Computed values

Crystal; Space group; Case; Theory; Remark; Result; experiment
F5K2RbV; Immm, orthorhombic; -; r2SCAN+U; -; enthalpy of formation -3.01 eV per atom; -
Mg2NF (001) grown on ZnSe (110); -; -; r2SCAN+rVV10; -; "interfacial work of separation 0.45 J/m^2; shortest interfacial contact distance 2.00 Å; dipole-induced potential shift at the interface -1.08 eV"; -
InBiO4; Cmcm; -; DFT-HSE06; -; lowest q = 0 optical phonon frequency ν_opt (minus sign if imaginary) 67.98 1/cm; -
Cs2Sb; Pnma, orthorhombic; -; r2SCAN+rVV10; -; "electron DOS mass mde 0.50 m₀; effective conduction band density of states (300 K) 8.9e+18 cm⁻³; CB1–CB2 separation 0.33 eV; mh 2.4 m₀; density of states effective mass of holes 5.2 m₀; valence band effective density of states Nv at 300 K 3e+20 cm⁻³"; -
Ge2PdSr8; C2/m, monoclinic; -; DFT-r2SCAN; -; "unscreened Drude plasma energy 1.53 eV; minimum unscreened plasma energy over polarizations 1.28 eV; energy of the lowest plasmon mode 8.91 eV; total solar absorptance of an opaque surface 53 %; T_vis of a 10 nm film 40 %; width of the hyperbolic region 0.00 eV"; -
hexagonal Sc3In; P63/mmc; -; PBE0; -; "a-axis length 6.389 Å; length of lattice vector c 5.237 Å"; a = 6.42, c = 5.18 Å (X-ray diffraction)
CuK2Se4Ta; Fddd, orthorhombic; -; r2SCAN+rVV10; -; electron effective mass 1.90 m₀; -
S2SbSr4; Cmcm, orthorhombic; -; r2SCAN+rVV10; -; "energy above the convex hull 68 meV per atom; cohesive energy 4.21 eV per atom; mass density 3.93 g/cm3; E_form (SOC) -1.821 eV per atom"; -
Al0.125Ga0.875N/In0.125Al0.875N, strained to GaN (0001); -; -; HSE06 with spin–orbit coupling; -; "ΔEc (In0.125Al0.875N relative to Al0.125Ga0.875N) 0.496 eV; calculated bandgap of Al0.125Ga0.875N 3.466 eV; calculated bandgap of In0.125Al0.875N 4.338 eV"; -
AgCsO8Se2; C2/m, monoclinic; -; r2SCAN with spin–orbit coupling; -; "spin-orbit-induced spin splitting in the valence band 0.00 meV; valence-band linear Rashba/Dresselhaus spin-splitting coefficient 0.00 eV Å; CB spin splitting 0.00 meV; conduction band spin splitting parameter αc 0.00 eV Å"; -
orthorhombic InLaO3; -; lanthanum self-interstitial; r2SCAN with HSE06 band edges; further charges may be stable; "N_unpaired (q = +3) 0.00; N_unpaired (q = +2) 1; N_unpaired (q = +1) 0.00"; -
Zr6VRh5; Immm; -; DFT-r2SCAN; -; "4d orbital population per Zr atom (occupied states) 2.9; EF-referenced center of mass of the occupied Zr 4d partial DOS -2.75 eV; 3d orbital population per V atom (occupied states) 3.8; EF-referenced center of mass of the occupied V 3d partial DOS -1.77 eV; 4d orbital population per Rh atom (occupied states) 8.3; EF-referenced center of mass of the occupied Rh 4d partial DOS -3.21 eV"; -
OSeTi; P31, trigonal; -; DFT-PBEsol; -; electron effective mass 1.44 m₀; -
As2HgK4; R-3m, rhombohedral; -; r2SCAN+rVV10; -; "vibrational free energy at 50 K 17 meV per atom; vibrational free energy at 100 K 9 meV per atom; vibrational free energy at 200 K -22 meV per atom; vibrational free energy at 298 K -64 meV per atom; vibrational free energy at 600 K -240 meV per atom; vibrational free energy at 1000 K -532 meV per atom"; -
Ba2OSb2Sr2; I4/mmm, tetragonal; -; r2SCAN+rVV10; -; calculated SOC-corrected minimum direct gap 0.62 eV; -
MnTa7Ti4; P4/mmm, tetragonal; -; r2SCAN+DMFT at 600 K with a fixed double counting, paramagnetic; -; "Eg (DMFT, paramagnetic) 0.0 eV; effective mass enhancement from dynamical mean-field theory 1.14; DMFT-calculated electronic heat capacity coefficient per f.u. 52.3 mJ/(mol K²); instantaneous on-site magnetic moment m_inst (DMFT) 1.99 μB; local magnetic moment at long times in dynamical mean-field theory 0.49 μB"; -
Sr3Cu9Si2; Immm; -; DFT-r2SCAN; -; "R(450 nm) 46 %; R(550 nm) 56 %; R(633 nm) 59 %; R(650 nm) 60 %"; -
Pd4Sc3Zn; R-3m, rhombohedral; -; DFT-r2SCAN; -; "unscreened Drude plasma energy 5.44 eV; minimum unscreened plasma energy over polarizations 5.35 eV; energy of the lowest plasmon mode 11.30 eV; −ε′/ε″ (633 nm) 0.69; total solar absorptance of an opaque surface 36 %; T_vis of a 10 nm film 52 %"; -
GaMg; Cmmm, orthorhombic; -; DFT-HSE06; -; calculated E_gap 0.00 eV; -
CaGa2Pt2Ti; P-3m1, trigonal; -; DFT-r2SCAN; -; "3d orbital population per Ti atom (occupied states) 2.8; EF-referenced center of mass of the occupied Ti 3d partial DOS -2.05 eV; 5d orbital population per Pt atom (occupied states) 9.0; EF-referenced center of mass of the occupied Pt 5d partial DOS -3.57 eV; 4s orbital population per Ga atom (occupied states) 1.3; EF-referenced center of mass of the occupied Ga 4s partial DOS -6.69 eV"; -
Ag3O8P2; P-1, triclinic; -; DFT-r2SCAN; -; "B/G ratio 2.63; longitudinal sound velocity vL 4.41 km/s; sound velocity vT (shear mode) 2.22 km/s; average sound speed v_avg 2.49 km/s; TD 314 K; lower limit of lattice thermal conductivity 0.88 W/(m·K)"; -
ordered ZnTe0.5Se0.5; I-42d, tetragonal; aluminum incorporated on the zinc sublattice; DFT-HSE06; -; "trap level Et − Ev (+/0) 2.27 eV; trap depth Ec − Et (+/0) 0.02 eV"; -
AlCoRuTi; F-43m, cubic; -; DFT-r2SCAN; -; "average volume of titanium atoms by Bader partitioning 8.8 Å³; average volume of cobalt atoms by Bader partitioning 15.5 Å³; average volume of ruthenium atoms by Bader partitioning 21.7 Å³; average volume of aluminum atoms by Bader partitioning 5.8 Å³"; -
Mg2PdSc2; I4/mmm, tetragonal; -; OFR2; -; volume per atom 20.7 A^3/atom; -
Fe3RhNi8; C2/m; -; MACE-MPA-0 (machine-learned potential); -; enthalpy of formation -0.08 eV per atom; -
Pd2Sc2Y; P4/mbm, tetragonal; -; DFT-r2SCAN; -; "Fermi-level DOS projected onto Y 4d orbitals (per eV per Y atom) 1.20; Fermi-level DOS projected onto Sc 3d orbitals (per eV per Sc atom) 0.94; Fermi-level DOS projected onto Pd 4d orbitals (per eV per Pd atom) 0.13"; -
TaTe2Cl6; P-1; -; r2SCAN+rVV10; -; "energy above the convex hull 0.0 meV per atom; cohesive energy 3.58 eV per atom; mass density 4.25 g/cm3; E_form (SOC) -1.223 eV per atom"; -
Ga3IrRh2; P4/mmm, tetragonal; -; DFT-r2SCAN; -; "R(450 nm) 47 %; R(550 nm) 46 %; R(633 nm) 46 %; R(650 nm) 46 %"; -
MnPd5Si; P4/mmm, tetragonal; -; DFT (LDA); -; total magnetic moment per atom 0.56 μ_B/atom; -
delafossite CuAlO2; R-3m; -1% uniaxial strain along [0001]; DFT-HSE06; -; electron effective mass 0.70 m₀; -
Bi3Se4; R-3m, rhombohedral; -; r2SCAN+rVV10; -; "energy barrier for interlayer sliding 3.19 meV/Å²; sliding energy barrier (higher value if there are two interlayer gaps) 3.19 meV/Å²"; -
Ba2CuPt; R3m, rhombohedral; -; DFT-r2SCAN; -; volume per atom 36.9 A^3/atom; -